{"formula": "YSc2S4", "sg": "No. 63", "xc": "r2SCAN", "volume [Å³/atom]": 20}
{"formula": "Na2NiIO6", "sg": "No. 12", "xc": "r2SCAN", "volume [Å³/atom]": 11}
{"formula": "Hf2RuN3", "sg": "No. 71", "xc": "r2SCAN", "volume [Å³/atom]": 11}
{"formula": "Ca7Pt3", "sg": "No. 186", "xc": "r2SCAN", "volume [Å³/atom]": 29}
{"formula": "KNpTaO6", "sg": "No. 74", "xc": "r²SCAN+U", "volume [Å³/atom]": 17}
{"formula": "Lu2Cu2SrPbTe6", "sg": "No. 38", "xc": "AM05", "volume [Å³/atom]": 28}
{"formula": "ZnGaON", "sg": "No. 1", "xc": "r2SCAN", "volume [Å³/atom]": 12}
{"formula": "Y2IrZnC", "sg": "P4/mmm", "xc": "r2SCAN", "volume [Å³/atom]": 19}
{"formula": "SnGe2SeTe2", "sg": "Cm", "xc": "r2SCAN", "volume [Å³/atom]": 28}
{"formula": "Sc4ZnGaAl2", "sg": "No. 166", "xc": "r2SCAN", "volume [Å³/atom]": 19}
{"formula": "boron subphosphide", "sg": "No. 166", "case": "pressurized to 10 GPa", "xc": "PBEsol", "volume [Å³/atom]": 8}
{"formula": "TlO", "sg": "No. 166", "xc": "r2SCAN", "volume [Å³/atom]": 17}
{"formula": "Sc2Br2Cl", "sg": "No. 12", "xc": "r2SCAN", "volume [Å³/atom]": 28}
{"formula": "MgMnVO4", "sg": "No. 20", "xc": "r²SCAN+U", "volume [Å³/atom]": 11}
{"formula": "aluminium(II) oxide", "sg": "No. 71", "xc": "MACE-MPA-0 (machine-learned potential)", "volume [Å³/atom]": 13}
{"formula": "AgNbF6", "sg": "No. 12", "xc": "r2SCAN", "volume [Å³/atom]": 16}
{"formula": "K2SrTa2O7", "sg": "I4/mmm", "case": "at 12 GPa", "xc": "LDA", "volume [Å³/atom]": 13, "measured": "K2SrTa2O7 (I4/mmm) at ambient pressure: volume 14.42 Å³/atom (diffraction)"}
{"formula": "In4Al2PSb5", "sg": "No. 156", "xc": "LDA", "volume [Å³/atom]": 30}
{"formula": "melilite-type Ba2MgGe2O7", "xc": "r²SCAN+U", "volume [Å³/atom]": 16}
{"formula": "Rb6H2I3Br", "sg": "No. 12", "xc": "r²SCAN+rVV10", "volume [Å³/atom]": 40}
{"formula": "Ba2MgGa3Al4", "sg": "No. 115", "xc": "r2SCAN", "volume [Å³/atom]": 23}
{"formula": "Nb6CN2", "sg": "P-31m", "xc": "MS-PBEl", "volume [Å³/atom]": 14}
{"formula": "CuNbO3", "sg": "No. 12", "xc": "PET-MAD-S 1.6 (machine-learned potential)", "volume [Å³/atom]": 14, "measured": "volume 13.54 Å³/atom (diffraction)"}
{"formula": "Ta4Nb3Co6", "sg": "No. 166", "xc": "r2SCAN", "volume [Å³/atom]": 14}
{"formula": "TiIr2O7", "sg": "No. 14", "xc": "r²SCAN+rVV10", "volume [Å³/atom]": 11}
{"formula": "Sc4ZnSnO", "sg": "No. 63", "xc": "r2SCAN", "volume [Å³/atom]": 19}
{"formula": "Zn0.625Mg0.375Se", "sg": "No. 186", "case": "random solid solution", "xc": "r²SCAN+rVV10", "volume [Å³/atom]": 24}
{"formula": "O3-NaCoO2", "sg": "R-3m", "xc": "PBEsol", "volume [Å³/atom]": 9}
{"formula": "rhombohedral bismuth(III) iodide", "xc": "BEEF-vdW", "volume [Å³/atom]": 50, "measured": "volume 42.23 Å³/atom (diffraction)"}
{"formula": "SrPtO3", "sg": "Cmcm", "xc": "MACE-MPA-0 (machine-learned potential)", "volume [Å³/atom]": 13}
{"formula": "Ta2O5", "sg": "C2/m", "case": "at 6 GPa", "xc": "PBEsol", "volume [Å³/atom]": 13, "measured": "Ta2O5 (Pmmm) at ambient pressure: volume 12.73 Å³/atom (diffraction)"}
{"formula": "C5P4", "sg": "No. 161", "xc": "BEEF-vdW", "volume [Å³/atom]": 28}